Crystal & Space group & Case & observed & Theory & Remark & Result \\
\hline
K2(H6TeO6)(SeO4) & C2/c & - & - & r2SCAN & - & main component V$_{zz}$ of the EFG tensor at K 0.95 ×10²¹ V/m²; asymmetry parameter η of the K EFG tensor 0.37; K NQCC (absolute value) 1.38 MHz; maximum potassium nuclear quadrupole resonance (NQR) frequency 0.707 MHz; main component V$_{zz}$ of the EFG tensor at Te -1.85 ×10²¹ V/m²; asymmetry parameter η of the Te EFG tensor 0.93 \\
Sr3SnS4 & R3m & - & - & r2SCAN & - & wavenumber of the strongest IR band 190 cm^-1; I$_{IR}$ of the most intense line 1547 km/mol per formula unit; volume-normalized sum of all IR mode intensities 15.21 km/mol per Å³; strongest IR peak intensity normalized to the sum of all IR intensities 46 %; maximum zone-center phonon frequency without the nonanalytic correction 222 cm^-1 \\
Fe$_5$B$_2$P & I4/mcm & - & saturation moment per atom 1 μB (tetragonal Cr5B3 type, ceramic, 5 K, SQUID magnetometry) & r2SCAN + spin-orbit coupling & - & spin magnetisation 1.66 T \\
Cs2La2ZnCdTe6 & Amm2 & - & - & PBEsol & doubtful & average electron effective mass 0.34 mₑ \\
TaTiW4 & C2/m & - & - & PBEsol & - & formation enthalpy -0.09 eV per atom \\
V$_5$Ge$_3$B & P6$_3$/mcm & Va$_\text{V}^{0}$ defect, 4d site at (1/3, 2/3, 0), V-rich limit & - & r2SCAN & - & formation energy before geometry optimization 1.78 eV; change in total magnetic moment 1 Bohr magnetons \\
MgHf$_3$N$_4$ & Pm$\bar{3}$m & - & - & r2SCAN & - & mean imaginary part of the interband dielectric function from 800 to 2500 nm 0.36 \\
elpasolite Cs$_2$NaErF$_6$ & - & - & - & r2SCAN & - & electron density-of-states effective mass 0.46 mₑ; effective conduction band density of states (300 K) 7.7e+18 cm^-3; E$_{CB2}$ − E$_{CB1}$ 0.95 eV \\
MnFe$_2$Si$_3$ & Cmmm & lattice parameters set to MnFe$_2$Ge$_3$ values & - & HSE06 & - & theoretical bandgap energy 0.00 eV \\
K2BaTa2O7 & I4/mmm & - & - & r2SCAN shifted to the HSE06 gap & - & direct absorption edge (α = 1 μm⁻¹) 4.74 eV; theoretical E$_{onset}$ − E$_g$ 1.16 eV; direct absorption edge (α = 10 μm⁻¹) 4.91 eV; coefficient of direct absorption for 589 nm light 0.00 per μm; ideal solar cell efficiency η (thickness L = 0.5 μm, direct absorption) 0.0 % \\
Si3C2 & Cm & -1.6% biaxial strain in the (001) plane & - & MEAM (force field) & doubtful: it relaxed to a cell whose proportions differ from the given one's by over 8% & lowest optical phonon frequency at Γ (imaginary shown as negative) 117.4 cm^-1 \\
SnSi$_5$ & P2/c & - & - & OFR2 & - & directionally averaged hole effective mass (harmonic mean) 0.191 mₑ \\